Values from experiment

[lab-measured] KC8 (Fddd, 72 atoms per cell, X-ray diffraction): cell volume = 897.1 Å³, or 12.46 Å³ per atom